First-principles data

With r²SCAN, we obtain for the (013) surface of SrAu2P4 in Fddd (ending in half a plane of SrAu2 over P) a γ_surf of 0.65 J/m².

With HSEsol, we obtain for ordered MgSe0.8S0.2 in Cmc2_1 a theoretical direct gap Eg^dir of 3.63 eV, a calculated density of 3.10 g/cm³ and a decomposition energy (negative if stable) of 34 meV per atom.

Calculations on InPd6NiTe in P4/mmm with r²SCAN yield a B0 of 144 GPa.

With rev-vdW-DF2, we obtain for a freestanding sheet of SnTi2Hf2S10 in C2/m (layer count 2) a conduction band minimum below the vacuum level of 5.97 eV.

Calculations on Al12Ru4Tb3 in P6_3/mmc with r²SCAN yield a local magnetic moment on Tb excluding 4f moments of 0.06 μ_B.

With r²SCAN, we obtain for Al2SrSi2 in P-3m1 a shear modulus μ of 45 GPa and an E-modulus of 109 GPa.

Calculations on Be2NiB in Pnma with r²SCAN yield a net magnetization of 0.00 μ_B/atom.

With r²SCAN, we obtain for In6Ni4La in I-42m a La 5d orbital occupancy per atom of 2.4, a normalized first moment of the occupied La 5d projected density of states about EF of -2.43 eV, a La 4f orbital occupancy per atom of 0.2, a normalized first moment of the occupied La 4f projected density of states about EF of -1.41 eV, a Ni 3d orbital occupancy per atom of 8.9 and a normalized first moment of the occupied Ni 3d projected density of states about EF of -1.76 eV.

With r²SCAN, we obtain for Cr3B2 in P4/mbm a net magnetization of 0.07 μ_B/atom.

Calculations on KVO6S in P2_12_12_1 (at T = 300 K) with r²SCAN yield a lattice thermal conductivity along the b axis of 0.79 W/m-K and a phonon thermal conductivity parallel to c of 0.82 W/m-K.

With r²SCAN, we obtain for VIr2Rh in P4/mmm (-1% biaxial strain in the (110) plane) a unit-cell edge length a of 3.800 Å, a unit-cell edge length c of 3.737 Å, a calculated density of 16.57 g/cm³, an average nearest-neighbor distance of 2.665 Å, a shortest V nearest-neighbour distance of 2.665 Å and a maximum distance from V to its first-shell neighbors of 2.708 Å.

With r2SCAN+U, we obtain for Sr4Ti3MoO12 in C2/m an E_form of -3.25 eV atom⁻¹.

With r2SCAN+rVV10, we obtain for MnMg4Te4S in I-4 an E_above_hull of 36 meV per atom, an E_coh of 3.42 eV atom⁻¹, a calculated density of 3.79 g/cm³ and a spin-orbit-corrected formation energy per atom of -1.027 eV atom⁻¹.

Calculations on Sn2Ge2Pb3 in R3m with GGA-PBEsol yield an electronic density of states near the Fermi level (within about 0.4 eV) of 0.228 states/eV per atom.

With HSE, we obtain for palladium thiophosphate in P-3m1 an average volume per atom of 26.1 Å³ per atom. In the lab, it shows a volume of 22.54 Å³/atom (diffraction).

Calculations on Rb4Pt2AsP in Amm2 with r2SCAN+rVV10 yield a N_5d(EF) of Pt in states/(eV·Pt atom) of 0.28, a N_4s(EF) of As in states/(eV·As atom) of 0.001, a N_4p(EF) of As in states/(eV·As atom) of 0.43 and a N_3p(EF) of P in states/(eV·P atom) of 0.30.